Computed values

compound	symmetry	system	experimental value	method	result
RbBaPt4	F-43m	-	-	DFT (PBE)	energy of formation -0.46 eV per atom
AgSbP2Se6	P21	-	-	DFT (r2SCAN)	density 4.89 g/cm³; energy above competing phases 23 meV/atom; cohesive energy 2.91 eV/atom
Na3Co2AlO6	P-3m1	-	-	DFT (r2SCAN)	net moment 0.00 μB per atom
Ca2PtRhO6	P21/c	-	-	DFT (r2SCAN)	density 7.00 g/cm³; cohesive energy 5.09 eV/atom
Ba3I5Cl	Amm2	-	-	r2SCAN, of the electrons alone	birefringence 0.028; refractive index 2.001
ZnTe	F-43m	+0.5% biaxial strain in the (001) plane	unstrained ZnTe (F-43m): volume 28.22 Å³/atom (diffraction)	PET-OMAD-S (machine-learned potential)	volume 28.1 Å³ per atom
RbMgSb	P-6m2	-	-	HSEsol	volume 37.1 Å³ per atom
Tl2CaO2	P-3m1	-	-	DFT (r2SCAN)	energy of formation -1.71 eV per atom
ThUHg6	P4/mmm	-	-	DFT (PBE)	volume 25.8 Å³ per atom
NaNi2F8	P-1	-	-	r2SCAN+rVV10	energy of formation -2.04 eV per atom
Th2BrCl7	Imm2	-	-	r2SCAN+rVV10	volume 35.8 Å³ per atom
BaUOsO7	Cmcm	-	-	r2SCAN+rVV10	net moment 0.00 μB per atom